Experiment gives ZnPrCsTe3 (Cmcm) a volume of 37.15 Å³/atom (153 K, diffraction). r2SCAN meta-GGA predicts that orthorhombic ZnPrCsTe₃ in Cmcm has a volume per atom of 39.0 Å³ per atom.
In experiments on TlReO4 (P21/c), the volume is 18.22 Å³/atom (diffraction). r2SCAN meta-GGA gives tetragonal thallium perrhenate in I4₁/amd a volume per atom of 20.9 Å³ per atom.
As measured, unstrained GeTe (Fm-3m) has a volume of 26.81 Å³/atom (diffraction). r2SCAN meta-GGA gives α-germanium telluride ((0001) in-plane biaxial strain of -2.4%) a volume per atom of 27.4 Å³ per atom.
r2SCAN meta-GGA predicts that NiCrO(PO4) in C2/c has a volume per atom of 10.6 Å³ per atom.
In experiments on unstrained Zr2N2S (P-3m1), the volume is 14.43 Å³/atom (diffraction). DFT (PBEsol) predicts that alpha-Zr₂N₂S ((0001) in-plane biaxial strain of -1%) has a volume per atom of 14.1 Å³ per atom.
PET-OMat-S (machine-learned potential) predicts that tetragonal AlIn₂P₃ in I-4m2 has a volume per atom of 24.4 Å³ per atom.
Experimentally, C (P63/mmc) has a volume of 8.82 Å³/atom (diffraction). rev-vdW-DF2 predicts that graphite (carbon) in P6₃/mmc has a volume per atom of 8.7 Å³ per atom.
PBE0 gives tetragonal hafnium molybdate in P4/nnc a volume per atom of 15.1 Å³ per atom.
As measured, As2O3 (P21/c) has a volume of 15.30 Å³/atom (diffraction). DFT (PBE) predicts that orthorhombic arsenic trioxide in Ima2 has a volume per atom of 14.1 Å³ per atom.
r2SCAN meta-GGA predicts that trigonal Y₂NaC in P-3m1 has a volume per atom of 26.5 Å³ per atom.
Experimentally, unstrained ZnO (P63mc) has a volume of 11.80 Å³/atom (diffraction). PET-MAD-S 1.6 (machine-learned potential) gives zinc oxide ((0001) in-plane biaxial strain of -2.25%) a volume per atom of 11.5 Å³ per atom.
rev-vdW-DF2 gives trigonal Lu₄O₅S in P-3m1 a volume per atom of 14.1 Å³ per atom.